| Compound | Space group | System | Theory | Remark | Result | experiment |
|---|---|---|---|---|---|---|
| CuIn2Ni2Pd | Cmmm, No. 65 | - | MS0 | - | density of states within about 0.2 eV of the Fermi level 0.679 states/eV per atom | - |
| Ac2O10Ti3Tl2 | I4/mmm, No. 139 | - | r²SCAN+rVV10 | - | mean electron mass 0.68 electron masses | - |
| CdH10C8O12 | P-1, No. 2 | - | r²SCAN+rVV10 | - | elastic constant (C45) -5.1 GPa; elastic constant (C46) 0.3 GPa; elastic constant (C56) 2.6 GPa | - |
| Y6ZnTe5 | C2/m | - | r²SCAN+rVV10 | - | unscreened plasma energy of free electrons 3.25 eV; least unscreened plasma energy over polarisations 3.14 eV; lowest plasmon 15.65 eV; sunlight absorbed by an opaque piece 61 %; daylight through a 10 nm film 54 %; width of hyperbolic range 0.00 eV | - |
| CrF6MnSb | C2/c, No. 15 | - | r²SCAN+U | - | mean electron mass 13.00 electron masses | - |
| Ag2GeMgO4 | I-4, No. 82 | n-type carriers | HSE06 with spin–orbit coupling | - | Seebeck coefficient at 600 K (doping 1e+18 per cm³) -444 μV/K; Seebeck coefficient at 600 K (doping 1e+19 per cm³) -250 μV/K; Seebeck coefficient at 600 K (doping 1e+20 per cm³) -92 μV/K | - |
| Ca2PbBr6 | C2/m | - | r²SCAN+rVV10 | - | volume 33.3 Å³ per atom | - |
| CoCuGaTi | F-43m, No. 216 | - | DFT-r2SCAN | - | Curie Weiss temperature -258 K; magnon bandwidth 141 meV | - |
| AgPd5Pt4 | P4/mmm, No. 123 | - | r²SCAN with spin–orbit coupling | - | spin magnetisation 0.19 T | - |
| Fe–W–P metallic glass (79 at.% Fe, 5 at.% W and 16 at.% P) | - | - | DFT-r2SCAN | a learned potential made the glass | density 8.014 g/cm³; mean coordination 12.4; mean bond length 2.581 Å; formation energy -0.0247 eV/atom | - |
| Al22Mg7O40 | Cm, No. 8 | - | a hybrid's calculation of manganese's light (HSE06 ΔSCF on r²SCAN+U's structure, scaled to measurement) | - | energy of Mn²⁺'s emission 2.339 eV | - |
| Ge4I4O3Rb8S13Sb4 | P1, No. 1 | gap: HSE06, wavelength: 193, period: 100, width: 26, height: 150 | Meep, on r²SCAN+rVV10 with the gap of HSE06 | - | wire-grid extinction ratio at 193 nm 42.9 dB; wire-grid transmittance at 193 nm 38 % | - |
| BiCZr3 | Cmcm, No. 63 | - | DFT-r2SCAN | - | plasma frequency 3.05 eV; rms Fermi velocity 3.88 ×10⁵ m/s; resistivity times mean free path 22.4 ×10⁻¹⁶ Ω m²; lowest plasma frequency 2.43 eV; highest plasma frequency 3.67 eV; resistivity times mean free path along best axis 15.6 ×10⁻¹⁶ Ω m² | - |
| Mg3Y2Zr | P4/mmm, No. 123 | - | PET-OMAD-S (machine-learned potential) | - | elastic constant C44 46.81 GPa; Poisson's ratio (Hill average) 0.280 | - |
| BC3Cr6 | Amm2, No. 38 | - | DFT-r2SCAN | - | log moment slope with log volume 4.52; hydrostatic bulk modulus 214 GPa | - |
| GaScZn4 | P6/mmm, No. 191 | - | DFT-r2SCAN | - | energy of formation -0.23 eV per atom | - |
| P21/c La2SiO5(100) on Pm-3m CsBr(110) | - | - | r²SCAN+rVV10 | - | work of separation 0.63 J/m²; shortest distance across 2.96 Å; interface dipole -0.04 eV | - |
| neodymium oxyselenide | P-3m1, No. 164 | - | DFT-r2SCAN | 4f moments left out | net moment 0.00 μB per atom | - |
| C12H13CdNO6S2 | P2_1, No. 4 | - | r²SCAN+rVV10 | - | hole mass (at 2° from the normal to the bc plane) 1.6 m_e; hole mass (at 2° from c) 4.1 m_e; hole mass (along b) 8.2 m_e | - |
| ReIr3 | P63/mmc | - | DFT-r2SCAN | - | reflectance (450 nm) 62 %; reflectance (550 nm) 58 %; reflectance (633 nm) 56 %; reflectance (650 nm) 56 % | - |
| Na2ZnGe2S6 | Cc | on the r2SCAN structure | G₀W₀@HSE06 | - | computed band gap 4.41 eV | band gap = 3.25 eV |
| As2CdRb2Yb | P-4m2, No. 115 | - | r²SCAN+rVV10 | - | computed band gap 0.14 eV | - |
| Au3Cu | I4/mmm, No. 139 | - | DFT-r2SCAN | - | energy of formation -0.02 eV per atom | Au3Cu (phase not stated): formation enthalpy = -0.0417 eV/atom (298 K) |
| B2Mo3Si | I-4m2, No. 119 | - | DFT-r2SCAN | - | density 8.13 g/cm³; cohesive energy 6.13 eV/atom; states at Fermi level 0.374 per eV per atom | - |